Simulation summary

1. tetragonal Cu2HgSe4Si [I-42m, no. 121]: r2SCAN+rVV10 bulk modulus B0 70 GPa
2. minyulite (KAl2(PO4)2F·4H2O): r2SCAN+rVV10 bulk modulus B0 61 GPa
3. monoclinic Ba8Sr2Ca intermetallic [C2/m, no. 12]: DFT-r2SCAN bulk modulus B0 9 GPa
4. perovskite KMgF3 [Pm-3m]: DFT-r2SCAN bulk modulus B0 78 GPa; vs observed: bulk modulus = 75.11 GPa (cubic perovskite, 293 K, adiabatic, from single-crystal elastic constants, ultrasonic pulse)
5. cubic Ti6AuSn intermetallic [Pm-3, no. 200]: DFT-r2SCAN bulk modulus B0 129 GPa
6. Ni2In [Fd-3m]: PET-OMat-S (machine-learned potential) bulk modulus B0 133 GPa
7. orthorhombic Al2B3N5 [Imm2, no. 44]: PET-OMAD-S (machine-learned potential) bulk modulus B0 279 GPa
8. tetragonal Cu5AlGe (copper aluminum germanide) [P4/mmm, no. 123]: DFT-r2SCAN bulk modulus B0 131 GPa
9. Sc2Ga2Al [Fdd2]: DFT-r2SCAN bulk modulus B0 88 GPa
10. monoclinic RbK5Br6 (rubidium potassium bromide) [C2/m, no. 12]: r2SCAN+rVV10 bulk modulus B0 17 GPa
11. tetragonal HfNi5Ge (hafnium nickel germanide) [P4/mmm, no. 123]: DFT-r2SCAN bulk modulus B0 182 GPa
12. monoclinic BeCdSeTe2Zn [C2, no. 5]: DFT-PBEsol bulk modulus B0 54 GPa
13. rhombohedral CNZr2 [R-3m, no. 166]: DFT-r2SCAN bulk modulus B0 247 GPa
14. monoclinic Sr3PtCu intermetallic [P2_1/m, no. 11]: DFT-r2SCAN bulk modulus B0 26 GPa
15. orthorhombic LiV2O5 (lithium vanadium oxide) [Pnma, no. 62]: r2SCAN+U bulk modulus B0 74 GPa
16. tetragonal Ca2AlO4 (calcium aluminum oxide) [I4/mmm, no. 139]: DFT-PBEsol bulk modulus B0 140 GPa
17. orthorhombic HfPd6Zn5 intermetallic [Cmmm, no. 65]: DFT-r2SCAN bulk modulus B0 160 GPa
18. triclinic NiPdF5 (nickel palladium fluoride) [P-1, no. 2]: r2SCAN+U bulk modulus B0 40 GPa
19. orthorhombic Al3InP2Sb2 [Amm2, no. 38]: DFT-PBEsol bulk modulus B0 63 GPa
20. HfZr5N6 [C2/m]: DFT-r2SCAN bulk modulus B0 266 GPa
21. trigonal Hf2ZrRu3 intermetallic [P-3m1, no. 164]: DFT-r2SCAN bulk modulus B0 204 GPa
22. hexagonal UPd2Al3 intermetallic [P6/mmm, no. 191]: PBEsol+D3(BJ)-ATM (remark: not the ground state) bulk modulus B0 144 GPa; vs observed: bulk modulus = 159 GPa (powder, 295 K, synchrotron XRD in diamond anvil cell)
23. orthorhombic Al2VO4 (aluminum vanadium oxide) [Imma, no. 74]: DFT-r2SCAN bulk modulus B0 218 GPa
24. hexagonal MnFe5 intermetallic [P6/mmm, no. 191]: DFT-r2SCAN bulk modulus B0 120 GPa